compound, symmetry, method, result, observed
Cl3Pd, C2/c, r2SCAN shifted to the HSE06 gap, long-wavelength refractive index 3.34; electronic dielectric constant 11.2; long-wavelength refractive-index anisotropy 1.152; birefringence at 589 nm 1.171; direct absorption onset at α = 1 μm⁻¹ 1.52 eV, -
MgTc, P4/nmm, r2SCAN+rVV10, D_calc 6.12 g/cm3; energy above the lowest-energy combination of other phases 5 meV atom⁻¹; atomisation energy per atom 4.24 eV/atom; total density of states (TDOS) at E_F 0.40 per eV per atom, -
Bi2CuY, P4/nmm, r2SCAN+rVV10, "CIE L* 79; a* value 0.00; CIELAB b* (+ yellow, − blue) -3; C* (CIELAB color) 3", -
NbPtSi, P63mc, HSE12, V/N 15.3 A^3/atom, NbPtSi (Pnma): volume = 15.00 Å³/atom (diffraction)